Calculated properties

r2SCAN+SOC predicts that AuSbS2 (P-1, #2) (remark: doubtful) has a me* of 0.39 m₀. HSE06 gives substitutional C on the Sb site in orthorhombic antimony selenide (4c lattice site at (0.36, 0.25, 0.96) in reduced coordinates) a charge-state transition level (0/1+) referenced to the VBM of 1.00 eV, a charge-state transition level (0/1+) under the CBM of 0.44 eV, a charge-state transition level (1-/0) referenced to the VBM of 1.32 eV and a charge-state transition level (1-/0) under the CBM of 0.12 eV. r2SCAN gives In3Al5O12 (Ia-3d, #230) an elastic stiffness constant C11 of 300 GPa, an elastic stiffness constant C12 of 126 GPa and an elastic stiffness constant C44 of 101 GPa. r2SCAN with HSE06 band edges predicts that antisite Na on the Ta sublattice in NaTa3O8 (Ibam, #72) (crystallographic position 8j, x/a = 0.24, y/b = 0.26, z/c = 0) has a charge-state transition level (0/1+) referenced to the VBM of 1.36 eV, a charge-state transition level (0/1+) under the CBM of 2.88 eV, a charge-state transition level (1-/0) referenced to the VBM of 1.77 eV and a charge-state transition level (1-/0) under the CBM of 2.47 eV. r2SCAN gives BaCuSn3 (I4mm) a position of the reflectivity dip of 460 nm and a reflectance at the dip minimum of 56 %. r2SCAN+U gives MnB2S4O16 (P21/c, #14) a largest on-site spin moment (sphere-integrated) of 4.29 μB, a splitting between spin-up and spin-down bands averaged over the top 1 eV of filled states of 0.004 eV, an average spin splitting within 1 eV above the conduction band minimum of 0.014 eV and an E(best non-AM order) − E(best AM order) of 0.0 meV per magnetic atom. r2SCAN+rVV10 predicts that Tl3YNp2Se6 (C2/m, #12) has a hole eff. mass (b direction) of 0.66 m₀, an effective hole mass parallel to a of 0.68 m₀ and a mh* (⊥ ab plane) of 14 m₀. r2SCAN+rVV10 with HSE06 band edges predicts that O on Se's site in AgBiP2Se6 (R-3) (site 18f at 0.0 0.37 0.63, in the growth that favours it most) has a formation energy in the +1 charge state with the Fermi level at the valence band maximum of 0.48 eV, a formation energy in the 0 charge state with the Fermi level at the valence band maximum of 0.66 eV, a formation energy in the -1 charge state with the Fermi level at the valence band maximum of 2.74 eV and a formation energy in the -2 charge state with the Fermi level at the valence band maximum of 4.23 eV. r2SCAN gives La5RuPb3 (P63/mcm, #193) a plasma frequency of 1.68 eV, a root mean square (RMS) electron velocity on the Fermi surface of 1.99 ×10⁵ m/s, a bulk resistivity × electron mean free path of 39.7 ×10⁻¹⁶ Ω m², a min. plasma freq. of 1.28 eV, a maximum plasma energy ħω_p of 2.29 eV and a resistivity scaling figure of merit ρλ for the best axis of 22.2 ×10⁻¹⁶ Ω m². PBEsol gives Cu4ZrS4 (I-42m, #121) a formation energy from the elements of -0.62 eV/atom. PBEsol predicts that TaW2B6 (R-3m) (-0.5% uniaxial strain along [11-20]) has a lowest ω_opt(Γ) (< 0 if imaginary) of 108.7 cm^-1. r2SCAN+rVV10 gives GeSbS (Pnna, #52) a me* of 0.45 m₀. r2SCAN predicts that Sc2Ti3Ga4 (P21/c) has an orbital-resolved DOS at EF for Sc 3d (eV⁻¹ per Sc atom) of 0.80, an orbital-resolved DOS at EF for Ti 3d (eV⁻¹ per Ti atom) of 1.09, an orbital-resolved DOS at EF for Ga 4s (eV⁻¹ per Ga atom) of 0.010 and an orbital-resolved DOS at EF for Ga 4p (eV⁻¹ per Ga atom) of 0.26. r2SCAN predicts that KEuPdO3 (C2/m) has a K/G of 1.79, a longitudinal speed of sound of 4.78 km s⁻¹, a sound velocity vT (shear mode) of 2.71 km s⁻¹, a mean sound velocity vm of 3.01 km s⁻¹, a Debye temperature (ΘD) of 362 K and a minimum phonon thermal conductivity of 0.92 W m-1 K-1. r2SCAN shifted to the HSE06 gap predicts that Ca2Ge7O16 (P-4b2, #117) has a photon energy at which the direct absorption coefficient reaches 1 μm⁻¹ of 5.20 eV, a calculated absorption onset energy minus bandgap of 0.15 eV, a photon energy at which the direct absorption coefficient reaches 10 μm⁻¹ of 6.29 eV, a direct absorption coefficient at 589 nm of 0.00 per μm and a η_max of an ideal 0.5 μm thick solar cell (direct transitions only) of 0.0 %. HSE06 predicts that Cu2GeS3 (copper germanium sulfide) (Imm2, #44) has a calculated Eg (direct) of 0.65 eV and a calculated SOC-corrected band gap of 0.65 eV. Measurements on Cu2GeS3 (Cc) find a band gap of 1.59 eV (exciton photoluminescence). HSE06 gives CuC6N2H4SCl (Ima2) a calculated Eg (direct) of 1.73 eV and a calculated SOC-corrected band gap of 1.66 eV. HSE06 gives Ba2Sr2P2O (I4/mmm, #139) a calculated smallest direct gap of 1.254 eV, a harmonic mean of the directional hole effective masses of 0.349 m₀, a Voigt–Reuss–Hill shear modulus of 31.91 GPa, a Hill Young's modulus EH of 78.92 GPa, a single-crystal elastic constant C11 of 106.8 GPa and a single-crystal elastic constant C12 of 24.01 GPa. r2SCAN+rVV10 gives IrBi4 (R-3m, #166) a plasma frequency of 1.42 eV, a root mean square (RMS) electron velocity on the Fermi surface of 3.31 ×10⁵ m/s, a bulk resistivity × electron mean free path of 93.8 ×10⁻¹⁶ Ω m², a min. plasma freq. of 1.41 eV, a maximum plasma energy ħω_p of 1.42 eV and a resistivity scaling figure of merit ρλ for the best axis of 92.3 ×10⁻¹⁶ Ω m². r2SCAN gives GdNi4Si (Cmmm, #65) a Gd 5d orbital occupancy per atom of 2.4, a Gd 5d-band center vs. EF (occupied states) of -2.98 eV, a Gd 4f orbital occupancy per atom of 7.1, a Gd 4f-band center vs. EF (occupied states) of -4.72 eV, a Ni 3d orbital occupancy per atom of 8.9 and a Ni 3d-band center vs. EF (occupied states) of -2.04 eV. r2SCAN gives TiNi2Ru (P4/mmm, #123) a mean atomic volume of 12.4 Å³ per atom. r2SCAN gives SrMgIn2 (Pnma, #62) a Re(ε) at 633 nm of -8.3 and an optical dielectric constant (imaginary part, 633 nm) of 35. r2SCAN+rVV10 gives Cs2Na2TiTe4 (C222, #21) an average Cs Bader charge of 0.80 e, an average Na Bader charge of 0.82 e, an average Ti Bader charge of 1.49 e and an average Te Bader charge of -1.18 e. r2SCAN gives BaRhZn2 (R3m, #160) (remark: doubtful: two programs disagree under PBEsol) a lattice constant c of 16.95 Å. r2SCAN gives amorphous SiSrMgOxNy (Si:Sr:Mg = 77:14:9, O:N = 86:14) (remark: a learned potential made the glass) an energy of formation per atom of -2.680 eV/atom. r2SCAN+rVV10 gives K2ZnSn2Se6 (P4/ncc, #130) a hull distance of 0.0 meV atom⁻¹, an E_coh of 3.28 eV/atom, a ρ_calc of 4.37 g/cm3 and a ΔEf with SOC of -0.856 eV/atom. Measurements on K2ZnSn2Se6 (tetragonal) find a density of 4.366 g/cm³ (calculated from the unit cell, X-ray). r2SCAN gives Mg6Ag2In (Immm, #71) a product of resistivity and electron mean free path along the least favourable axis of 20.2 ×10⁻¹⁶ Ω m². r2SCAN+U predicts that Sr2FeZrO6 (Fm-3m, #225) has a calculated bandgap energy of 0.00 eV. r2SCAN predicts that MgPd6Pt2 (P42/mnm, #136) has a mean atomic volume of 15.0 Å³ per atom. r2SCAN predicts that migration of the O interstitial in BN (boron nitride) (F-43m, #216) (zinc-blende, charge state 0) has a three-dimensional migration energy of 2.12 eV. r2SCAN predicts that Ca6ScS8 (Fm-3m, #225) has an unscreened plasma energy of the conduction electrons of 1.44 eV, a first (lowest) plasmon energy of 0.89 eV, an energy width of the transparent range above the plasmon of 0.00 eV, a solar absorptance of an opaque sample of 84 %, a T_vis of a 10 nm film of 96 % and an interband ε2 averaged over 800–2500 nm of 2.8. PBEsol gives LiSr2NTe (P4/mmm, #123) an incompressibility of 50 GPa.